DFT results

Q: What does r2SCAN meta-GGA give for VTi$_2$Ge$_2$Si$_4$ (space group C222)?
A: The formation energy per atom is -0.4 eV per atom.

Q: What does r2SCAN meta-GGA give for Hg$_2$Ru$_6$Ta$_{11}$ (space group Cmmm)?
A: The formation energy per atom is -0.3 eV per atom.

Task: estimate the r2SCAN+rVV10 result for Ga$_4$Hg$_{11}$P$_4$Cl$_{16}$ (space group C2/m).
Answer: formation energy per atom -0.9 eV per atom

Task: estimate the r2SCAN meta-GGA result for TiPd6Al5 (space group Immm).
Answer: formation energy per atom -0.8 eV per atom

Q: What does DFT (PBEsol) give for TiZrMg$_2$O$_6$ (space group C2/m)?
A: The formation energy per atom is -3.0 eV per atom.

Task: estimate the DFT-LDA result for Ta5C4N (space group R-3m) (remark: doubtful: it includes the strain energy of another functional's geometry).
Answer: formation energy per atom -0.8 eV per atom

Q: What does r2SCAN meta-GGA give for GaZn$_6$CuBa$_2$ (space group R$\bar{3}$m)?
A: The formation energy per atom is -0.2 eV per atom.

Q: What does r2SCAN+rVV10 give for NbSbF$_{10}$ (space group P$\bar{1}$)?
A: The formation energy per atom is -2.9 eV per atom.

Task: estimate the r2SCAN meta-GGA result for PdRh$_5$ (space group P$\bar{3}$m1).
Answer: formation energy per atom 0.0 eV per atom

Task: estimate the r2SCAN meta-GGA result for B1 GaN.
Answer: formation energy per atom -0.2 eV per atom
Measurements on GaN (P63mc) find a formation enthalpy of -100 kJ/mol, or -0.54 eV/atom.

Task: estimate the r2SCAN meta-GGA result for a disordered solid solution of Nb$_{0.238}$Mo$_{0.762}$Si$_2$ (space group P6$_2$22).
Answer: formation energy per atom -0.5 eV per atom

Task: estimate the r2SCAN+rVV10 result for AgBrCl$_6$ (space group P$\bar{1}$).
Answer: formation energy per atom -0.2 eV per atom